Simulation summary

Within r²SCAN with spin–orbit coupling, IrNiMn2 (I-4m2) is found to have an orbital moments (spins along c, Ir) of -0.044 μB.
AlZn2Au8 (C2/m) was studied in r2SCAN meta-GGA, where its electrons per atom (filled shells, Au 5d) equals 9.7, its band centre from the Fermi level (filled shells, Au 5d) equals -4.78 eV, its electrons per atom (filled shells, Zn 3d) equals 10, its band centre from the Fermi level (filled shells, Zn 3d) equals -7.73 eV, its electrons per atom (filled shells, Al 3p) equals 2.6 and its band centre from the Fermi level (filled shells, Al 3p) equals -4.44 eV.
Within r²SCAN with spin–orbit coupling, Bi2Sr4S (Cmce) (remark: The undoped crystal's own electrons and holes change the coefficient by 10 μV/K or more up to 10¹⁸ per cm³ at 900 K, and the second set's often at heavier doping and lower temperature too. Those values hang on the gap, and on giving electrons and holes the same relaxation time. r2SCAN usually makes a gap too narrow. HSE06 gives these bands a gap of 0.62 eV) is found to have a undoped Seebeck coefficient (a, 600 K) of -294 μV/K, a undoped Seebeck coefficient (a, 900 K) of -207 μV/K, a undoped Seebeck coefficient (b, 600 K) of -238 μV/K, a undoped Seebeck coefficient (b, 900 K) of -165 μV/K, a undoped Seebeck coefficient (c, 600 K) of -505 μV/K and a undoped Seebeck coefficient (c, 900 K) of -370 μV/K.
Within r2SCAN meta-GGA, amorphous Si25Ge18Sb8Se49 (remark: a learned potential made the glass) is found to have a static dielectric constant of 11.505.
Within r2SCAN meta-GGA, Cu4PdLa (F-43m) is found to have a colour CIELAB (L*) of 79, a colour CIELAB (a*) of -3, a colour CIELAB (b*) of 4 and a colour CIELAB (C*) of 5.
Ga4In3AuBa2 (P-4m2) was studied in r2SCAN meta-GGA, where its volume equals 25.3 Å³ per atom.
Within r2SCAN meta-GGA, Sr2PbZrO6 (P21/c) (at 600 K) is found to have a median free path (heat carriers) of 19 nm, a median speed (heat carriers) of 2.9 km/s and a median lifetime (heat carriers) of 5.1 ps.
Within r2SCAN meta-GGA, the KYSe2O6(100) surface (Pnma) (Se-terminated, with O, 2 O and Y beneath) is found to have an outer atoms move out from slab middle (Se) of -0.22 Å.
Within r²SCAN+rVV10, Nd2Na3SbSe6 (C2/m) (remark: 4f levels left out) is found to have an energy above hull of 9 meV/atom, a density of 5.00 g/cm³ and a formation energy with spin-orbit coupling of -1.541 eV/atom.
Within r²SCAN+rVV10, SnCrSe3 (P2_1/m) (absolute temperature 600 K) (remark: metallic, and in good metals electrons carry most of the heat; the lattice part leaves out scattering by electrons, so may be too high) is found to have a lattice thermal conductivity (a) of 2.1 W/(m K), a lattice thermal conductivity (b) of 3.0 W/(m K) and a lattice thermal conductivity (c) of 0.52 W/(m K).
Within r2SCAN meta-GGA, AlFePtTi (I-4m2) is found to have a volume of 13.8 Å³ per atom.
Ti2Y2O5S2 (I4/mmm) was studied in HSE06 with spin–orbit coupling, where its undoped conductivity over relaxation time (a, 900 K) equals 9.3e-05 ×10¹⁸ per Ω m s.
Rh (R-3m) was studied in r2SCAN meta-GGA, where its nearest neighbours (Rh–Rh) equals 2.68 Å.
the Cu host with Cl solute at T = 400 K was studied in r2SCAN meta-GGA, where its free energy of segregation to grain boundaries equals -1.13 eV, its segregation energy at the deepest site equals -1.34 eV and its volume added per dissolved atom equals 8.57 Å³.
Within r²SCAN+rVV10, LaBaCl4 (C2/c) is found to have a states at the Fermi level of 0.083 per eV per atom.
Within r2SCAN meta-GGA, GaV4SiC2 (P-6m2) is found to have a reflectance (450 nm) of 49 %, a reflectance (550 nm) of 46 %, a reflectance (633 nm) of 48 % and a reflectance (650 nm) of 49 %.
Ni5Fe7 (P4/mmm) was studied in r2SCAN meta-GGA, where its net magnetic moment equals 1.93 μB per atom.
Y2RhAu (Amm2) was studied in r2SCAN meta-GGA, where its formation energy equals -0.89 eV per atom.
Within HISS, ordered Sn0.25Ge0.625Si0.125 (P3m1) (uniaxial strain ε = +3% along [0001]) is found to have a volume of 25.5 Å³ per atom.
TlRb4SbCl12 (P4/mmm) was studied in r²SCAN+rVV10, where its mean Bader charge (Rb) equals 0.88 e, its mean Bader charge (Tl) equals 1.37 e, its mean Bader charge (Sb) equals 2.33 e and its mean Bader charge (Cl) equals -0.60 e.
Ga2BeGeN4 (P-42m) was studied in r2SCAN meta-GGA, where its formation energy equals -0.68 eV per atom.
Cs3PoF8 (I-42m) was studied in r2SCAN meta-GGA, where its calculated band gap equals 0.00 eV.
ZrF4 (P-1) was studied in r2SCAN meta-GGA, where its volume equals 12.4 Å³ per atom. In the lab, ZrF4 (P42/m) shows a volume of 12.04 Å³/atom (293 K, diffraction).
Within r²SCAN with HSE06 band edges, Bi-site N in BiAlNi2Ti2 (I-42d) (under the most favorable growth conditions for the defect) is found to have a formation energy with Fermi level in mid gap of 6.38 eV.
C19H15NO2 (P-1) was studied in HSE06 hybrid DFT, where its calculated band gap equals 2.70 eV.
Within HSE06 hybrid DFT, AgNa3K4Cl8 (R-3m) is found to have a calculated band gap with spin-orbit coupling of 4.96 eV.
CSe2 (P42/mnm) (at 3 GPa) was studied in HSE06+D3, where its change in volume equals -30.64 %.
Within r2SCAN meta-GGA, PuF3 (P6_3/mmc) is found to have a mean electron effective mass of 19.00 electron masses.
HgAuPd4As (P4/mmm) was studied in r2SCAN meta-GGA, where its colour CIELAB (L*) equals 81, its colour CIELAB (a*) equals 0.00, its colour CIELAB (b*) equals 5 and its colour CIELAB (C*) equals 5.
Within r2SCAN meta-GGA, Ga5La3SiO14 (P3) is found to have a formation energy of -2.81 eV per atom.
AgAlCr4Te8 (F-43m) was studied in r²SCAN+rVV10, where its other spins edge below the valence band top equals 0.00 eV and its other spins edge above the conduction band bottom equals 0.21 eV.
155Gd Mössbauer spectroscopy of Ni2GdCaP2 (P6_3/mmc) was studied in r2SCAN meta-GGA, where its isomer shift against a source in SmPd3 (Gd) equals 0.49 mm/s, its quadrupole coupling (Gd) equals -2.39 mm/s, its field gradient Vzz (Gd) equals -5.43 ×10²¹ V/m² and its field gradient's asymmetry (Gd) equals 0.00.